cobalt monosilicide (CoSi) (space group C2/m)
functional: PBEsol+DMFT
Sommerfeld coefficient γ: 4.764 mJ/(mol K²)
measured: CoSi (P213): Sommerfeld coefficient 1 mJ/(mol K²) (at a low temperature, from the heat capacity, on a single crystal)

L21 TiCo2Ga, +4.5% biaxial strain in the (001) plane
functional: PBEsol+DMFT
Sommerfeld coefficient γ: 16.900 mJ/(mol K²)

LaYRhCu (space group F-43m)
functional: PBEsol+DMFT
Sommerfeld coefficient γ: 6.524 mJ/(mol K²)

Ta2Nb (space group P4/nmm)
functional: PBEsol+DMFT
Sommerfeld coefficient γ: 9.648 mJ/(mol K²)

MnFeSi2 (space group P21)
functional: PBEsol+DMFT
Sommerfeld coefficient γ: 14.824 mJ/(mol K²)

BaSnRhGe2 (space group Fmm2)
functional: PBEsol+DMFT
Sommerfeld coefficient γ: 4.535 mJ/(mol K²)

MoIr (space group P4/mmm)
functional: PBEsol+DMFT
Sommerfeld coefficient γ: 2.596 mJ/(mol K²)

Ta4CoW5 (space group P4/mmm), on the lattice of Ta4NbW5
functional: PBEsol+DMFT
Sommerfeld coefficient γ: 45.52 mJ/(mol K²)

HfZrVTe4Se2 (space group P1)
functional: PBEsol+DMFT
Sommerfeld coefficient γ: 57.015 mJ/(mol K²)

PdPtH6 (space group R-3)
functional: PBEsol+DMFT
Sommerfeld coefficient γ: 2.408 mJ/(mol K²)

Y5CoHg4 (space group P4/mmm)
functional: PBEsol+DMFT
Sommerfeld coefficient γ: 29.48 mJ/(mol K²)

MoAl (space group Pmma)
functional: PBEsol+DMFT
Sommerfeld coefficient γ: 2.894 mJ/(mol K²)

orthorhombic nickel monogermanide (NiGe) (space group Pnma), +2.25% shear strain between [010] and [100]
functional: PBEsol+DMFT
Sommerfeld coefficient γ: 1.432 mJ/(mol K²)

BaCuTeO6 (space group P312)
functional: PBEsol+DMFT
Sommerfeld coefficient γ: 11.907 mJ/(mol K²)

MnP-type NiSi (space group Pnma), +6.75% shear strain between [001] and [010]
functional: PBEsol+DMFT
Sommerfeld coefficient γ: 1.394 mJ/(mol K²)
measured: unstrained NiSi (Pnma): Sommerfeld coefficient 1.73 mJ/(mol K²)

PdAgCuS4 (space group Imma), at 1.5 GPa
functional: PBEsol+DMFT
Sommerfeld coefficient γ: 5.845 mJ/(mol K²)

Co7Au (space group Fm-3m)
functional: PBEsol+DMFT
Sommerfeld coefficient γ: 212.32 mJ/(mol K²)

TaW2Mo2 (space group R-3m), (0001)-oriented surface, 4.6 Å film
functional: PBEsol+DMFT
Sommerfeld coefficient γ: 24.095 mJ/(mol K²)

Ti3Pt3Ge2Si (space group P-62m)
functional: PBEsol+DMFT
Sommerfeld coefficient γ: 12.294 mJ/(mol K²)

Fe3Mo (space group Pm-3n)
functional: PBEsol+DMFT
Sommerfeld coefficient γ: 53.48 mJ/(mol K²)

VPd5 (space group Cmmm), -1.6% biaxial strain in the (100) plane
functional: PBEsol+DMFT
Sommerfeld coefficient γ: 30.660 mJ/(mol K²)

TaVGe (space group Pnma), (010)-oriented surface, 5.1 Å film
functional: PBEsol+DMFT
Sommerfeld coefficient γ: 26.031 mJ/(mol K²)

VNbCN (space group I41md)
functional: PBEsol+DMFT
Sommerfeld coefficient γ: 10.216 mJ/(mol K²)

Ni2ZnSn2Pb2 (space group Cm)
functional: PBEsol+DMFT
Sommerfeld coefficient γ: 7.301 mJ/(mol K²)